Simulation summary

Calculations on InBaGeF (space group P3m1) with HSE yield a volume of 26.0 Å³/atom.

With r²SCAN+rVV10, we obtain for Si6O7Cl10 (space group P21/m) a me* (DOS) of 0.53 m₀, an effective density of states in the conduction band at 300 K of 9.8e+18 cm^-3, an energy separation to the next conduction band of 0.15 eV, a hole effective mass mh* of 4.1 m₀, a valence-band density-of-states effective mass of 4.1 m₀ and an effective density of states for holes at T = 300 K of 2.1e+20 cm^-3.

With r²SCAN, we obtain for Al2Zn4Mg (space group I4/mmm) a G of 27.5 GPa, an elastic modulus (E) of 73.8 GPa, a Poisson's ratio ν of 0.34, a density ρ of 5.04 g cm⁻³, a bulk modulus (K) of 77.6 GPa and a universal anisotropy index A^U of 0.57.

Calculations on Rh2NiS4 (space group Imma) with HSE yield a calculated band gap of 0.00 eV.

Calculations on substitutional cadmium on the gold site (Cd_Au) (6-fold site) in Au3Sb2 (space group P21/c) (site fraction 1/18) with rev-vdW-DF2 yield a near-Fermi-level density of states (DOS, window half-width ≈ 0.4 eV) of 0.338 states/eV per atom.

With HSE, we obtain for CaBa2As2 (space group Ibam) a calculated direct band gap of 1.14 eV.

Calculations on TlPdZrLi (space group F-43m) with r²SCAN yield a per-atom electron population of the occupied Tl(6p) states of 2.8 and a Tl 6p-band center vs. VBM (occupied states) of -2.09 eV.

With HISS, we obtain for Ca2YSe3 (space group P-3m1) an elastic constant C33 of 105.4 GPa, an elastic constant C44 of 51.63 GPa, a νH of 0.227, a longitudinal wave velocity of the polycrystalline aggregate of 5.118 km s⁻¹, a transverse elastic wave velocity in the polycrystal of 3.040 km s⁻¹ and a ΘD (elastic) of 342.6 K.

With r²SCAN, we obtain for a (601) slab of Ga5Ag6 (space group Cm) a surface energy σ of 0.57 J/m².

With r²SCAN+U shifted to the HSE06 gap, we obtain for PdCoY2O6 (space group P21/c) a calculated absorption onset relative to the band gap of 0.23 eV, a photon energy at which the direct absorption coefficient reaches 10 μm⁻¹ of 2.69 eV, an α at 589 nm (direct transitions only) of 0.00 per μm and an ideal solar cell efficiency for a 0.5 μm thick absorber with direct absorption only of 9.8 %.

With r²SCAN+U, we obtain for CrCoLa2O6 (space group P21/c) (300 K) a phonon thermal conductivity of 5.4 W m⁻¹ K⁻¹, a phonon thermal conductivity of the isotopically pure crystal of 5.4 W m⁻¹ K⁻¹, a phonon thermal conductivity κph in grains of size 100 nm of 3.6 W m⁻¹ K⁻¹, a lattice heat diffusivity of 1.9 mm²/s, a volumetric heat capacity at constant volume of 2.85 MJ/(m³ K) and a heat-capacity-weighted relative anharmonic linewidth (% of phonon frequency) of 2.1.

With HSE, we obtain for YNb3P6O24 (space group R3) a calculated direct band gap of 4.61 eV and a calculated band gap including spin-orbit coupling of 4.59 eV.

With r²SCAN, we obtain for Ag5ZnSn (space group P4/mmm) a minimum Ag–Zn interatomic distance of 2.62 Å, a dNN(Ag–Ag) of 2.95 Å and a minimum Ag–Sn interatomic distance of 2.95 Å.

With r²SCAN+SOC, we obtain for PtCrSnO6 (space group P42nm) a spin magnetization of 0.24 T.

Calculations on a (111) slab of Ta2Ca2O6F (space group Fd-3m) (outermost layer 3 O, subsurface CaTa3) with r²SCAN yield a vacuum work function of 2.68 eV.

With r²SCAN+rVV10, we obtain for tetragonal BiOCl (space group P4/nmm) (at 300 K) an ω at 50% κph accumulation (100 nm grains) of 71 cm⁻¹ and an ω at 90% κph accumulation (100 nm grains) of 353 cm⁻¹.

With r²SCAN, we obtain for Ni5TiGe (space group I4/mmm) a calculated band gap of 0.00 eV.

Calculations on AgBC4N4 (space group P-43m) with G0W0 with the Bethe-Salpeter equation (from r²SCAN) yield a calculated G0W0+BSE optical gap of 5.75 eV, a lowest zero-momentum exciton energy EX (G0W0/BSE) of 5.82 eV and a calculated excitonic binding energy entering the optical bandgap of 1.94 eV.

Calculations on Au4Cu2Ni (space group I4/mmm) with r²SCAN yield a Fermi-level DOS projected onto Ni 3d orbitals (per eV per Ni atom) of 0.94, a Fermi-level DOS projected onto Cu 3d orbitals (per eV per Cu atom) of 0.13 and a Fermi-level DOS projected onto Au 5d orbitals (per eV per Au atom) of 0.092.

Calculations on P63/mmc AuSn(10-11) on Fd-3m ZnAl2S4(110) with r²SCAN+rVV10 with HSE06 band edges (remark: this method failed a lab check: a barrier's change between two metals on one substrate) yield a ΦBn of 0.95 eV and a ΦBp of 2.47 eV.

With r²SCAN with HSE06 band edges, we obtain for the hydrogen interstitial (H_i) in aragonite-type PrBO3 (defect formation energy minimized over growth conditions) a formation energy at the VBM for charge state +1 of -1.77 eV and a formation energy at the VBM for charge state -1 of 6.07 eV.

In experiments on ThO2 (Fm-3m), the formation enthalpy is -1226 kJ/mol (298 K). Calculations on fluorite ThO2 with BEEF-vdW yield a formation energy of -3.92 eV atom⁻¹.

Calculations on InBa3Se4Cl (space group I4/mcm) with HSE yield a calculated band gap of 3.30 eV.

Measurements on YB2 (P6/mmm) find a density of 5.07 g/cm³ (AlB2 type, calculated from lattice constants, X-ray density). Calculations on AlB2-type YB2 (space group P6/mmm) with GGA-PBEsol yield a density ρ of 5.17 g cm⁻³, an E_hull (compound itself excluded from the hull) of -27 meV per atom and a DOS at EF of 0.33 per eV per atom.